FeNi2 in No. 139, (1 1 0)-oriented surface, slab thickness = 5.2 Å
functional: PBEsol
density of states within about 0.2 eV of the Fermi energy: 1.206 states/eV per atom
spin polarisation of the electronic states near the Fermi level: -65.06 %
maximum spin magnetic moment on a single atom: 2.956 Bohr magnetons

ScAu4In in No. 65
functional: r²SCAN+SOC
density of states within about 0.2 eV of the Fermi energy: 0.327 states/eV per atom

Ag2CuAl3 in No. 156
functional: WC
remark: doubtful
density of states within about 0.2 eV of the Fermi energy: 0.250 states/eV per atom

ZrSe in No. 129
functional: LDA
density of states within about 0.2 eV of the Fermi energy: 0.662 states/eV per atom

L12 Pt3Al
functional: PBEsol+SOC
density of states within about 0.2 eV of the Fermi energy: 0.664 states/eV per atom
mean magnitude of the group velocity on the Fermi surface: 3.520 10⁵ m/s

CoNi3Se4 in No. 215, -0.5% equibiaxial strain in (110)
functional: PBEsol
density of states within about 0.2 eV of the Fermi energy: 0.767 states/eV per atom
spin polarisation of the electronic states near the Fermi level: 30.92 %
maximum spin magnetic moment on a single atom: 1.000 Bohr magnetons
local orbital moment on the most magnetic species: 0.037 Bohr magnetons
elastic strain energy: 0.248 meV/atom
mean in-plane stress (negative in compression): -0.369 GPa

Au6NiBi in No. 123, using the Pd6NiBi cell parameters
functional: AM05
density of states within about 0.2 eV of the Fermi energy: 0.359 states/eV per atom

ordered In1.5Ga0.5Te3 in No. 146
functional: TASK
density of states within about 0.2 eV of the Fermi energy: 0.122 states/eV per atom

epsilon-Ti2N in P42/mnm, +2.4% biaxial strain in the (100) plane, other dimensions held
functional: r²SCAN
density of states within about 0.2 eV of the Fermi energy: 0.484 states/eV per atom
elastic strain energy: 21.12 meV/atom
mean in-plane stress (negative in compression): 10.94 GPa

Sc2PBi in No. 194, pressurized to 1 GPa
functional: r²SCAN+SOC
density of states within about 0.2 eV of the Fermi energy: 0.468 states/eV per atom

LaRhSi in No. 129
functional: PBEsol+U
density of states within about 0.2 eV of the Fermi energy: 0.830 states/eV per atom

BaPd2Ga in No. 166, -1% equibiaxial strain in (0001)
functional: TASK
density of states within about 0.2 eV of the Fermi energy: 0.419 states/eV per atom
mean magnitude of the group velocity on the Fermi surface: 5.917 10⁵ m/s

SrLaCuGa in F-43m, on the lattice of CaLaCuGa
functional: r²SCAN
density of states within about 0.2 eV of the Fermi energy: 0.610 states/eV per atom
mean magnitude of the group velocity on the Fermi surface: 4.978 10⁵ m/s
Drude plasma energy ħω_p averaged over directions: 4.473 eV
(ρλ)_avg over directions: 14.49 10⁻¹⁶ Ω m²

In5N2Sb3 in No. 44, -0.8% strain applied along the [010] axis
functional: LDA
density of states within about 0.2 eV of the Fermi energy: 0.242 states/eV per atom

Fe5SiAs in No. 123
functional: PBEsol+SOC
density of states within about 0.2 eV of the Fermi energy: 1.112 states/eV per atom
maximum spin magnetic moment on a single atom: 2.257 Bohr magnetons
max. abs. orbital moment on a single atom: 0.054 Bohr magnetons

BaSrZn2SiAl in P3m1
functional: WC
remark: doubtful: the average over energy may be far from the value at the Fermi level itself, and can even change the other way
density of states within about 0.2 eV of the Fermi energy: 0.586 states/eV per atom

In in No. 139
functional: PBEsol+D3(BJ)
density of states within about 0.2 eV of the Fermi energy: 0.419 states/eV per atom
mean magnitude of the group velocity on the Fermi surface: 15.74 10⁵ m/s
Drude plasma energy ħω_p averaged over directions: 11.03 eV
unscreened plasma energy in the basal plane: 10.85 eV
Drude plasma energy ħω_p along the c axis: 11.38 eV
(ρλ)_avg over directions: 6.720 10⁻¹⁶ Ω m²
observed: plasma energy = 10.9 eV (unrestricted Drude plus two-Lorentz fit)

Nb2MoSi6 in C222
functional: PBEsol
density of states within about 0.2 eV of the Fermi energy: 0.346 states/eV per atom
shear modulus (VRH average): 152.9 GPa
modulus of elasticity (Hill average): 364.7 GPa
isotropic Poisson ratio (VRH): 0.192
longitudinal wave velocity of the polycrystalline aggregate: 8.222 km/s
transverse wave speed cT in a polycrystalline solid: 5.075 km/s

Nb2WMoC4 in P3m1
functional: r²SCAN-L
density of states within about 0.2 eV of the Fermi energy: 0.449 states/eV per atom

MgNi3Ag2 in No. 164, using the MgPd3Ag2 cell parameters
functional: r²SCAN
density of states within about 0.2 eV of the Fermi energy: 0.836 states/eV per atom

RuCu3Al4 in No. 65
functional: r²SCAN
density of states within about 0.2 eV of the Fermi energy: 0.313 states/eV per atom

WP2 in C2/m, +3% uniaxial strain along [100]
functional: r²SCAN
density of states within about 0.2 eV of the Fermi energy: 0.292 states/eV per atom
elastic strain energy: 14.99 meV/atom
uniaxial tensile stress (negative in compression): 10.51 GPa

FeRh2Al3 in No. 123, [100]–[001] shear strain: +1.8%
functional: LDA
density of states within about 0.2 eV of the Fermi energy: 0.543 states/eV per atom

Ba3LaO4 in No. 12, (0 1 0)-oriented surface, slab thickness = 9.4 Å
functional: BEEF-vdW
density of states within about 0.2 eV of the Fermi energy: 0.375 states/eV per atom

Hf5TaAg2 in No. 115, -1.2% strain applied along the [001] axis
functional: PBEsol
density of states within about 0.2 eV of the Fermi energy: 0.929 states/eV per atom
elastic strain energy: 2.216 meV/atom
uniaxial tensile stress (negative in compression): -3.044 GPa

Ta4Mo in No. 139
functional: LDA
density of states within about 0.2 eV of the Fermi energy: 1.163 states/eV per atom

Ca3Zn2Ga in No. 123, +1% equibiaxial strain in (100)
functional: PBEsol
density of states within about 0.2 eV of the Fermi energy: 0.534 states/eV per atom
elastic strain energy: 0.898 meV/atom
mean in-plane stress (negative in compression): 0.690 GPa

Ti3BC3 in P4/mmm, on the lattice of Sc3BC3
functional: HSE06
density of states within about 0.2 eV of the Fermi energy: 0.215 states/eV per atom

Au6Ag5Sn in C2/m, (010) surface, 13.1 Å film
functional: HSE06
density of states within about 0.2 eV of the Fermi energy: 0.229 states/eV per atom

InSn in P-6m2
functional: PBEsol
density of states within about 0.2 eV of the Fermi energy: 0.534 states/eV per atom
mean magnitude of the group velocity on the Fermi surface: 12.22 10⁵ m/s
Drude plasma energy ħω_p averaged over directions: 10.15 eV
unscreened plasma energy in the basal plane: 10.21 eV
Drude plasma energy ħω_p along the c axis: 10.03 eV
(ρλ)_avg over directions: 6.704 10⁻¹⁶ Ω m²

NiIr3Ga4 in Im-3m
functional: r²SCAN
density of states within about 0.2 eV of the Fermi energy: 0.519 states/eV per atom

Ta4Cr in No. 166
functional: LDA
density of states within about 0.2 eV of the Fermi energy: 1.158 states/eV per atom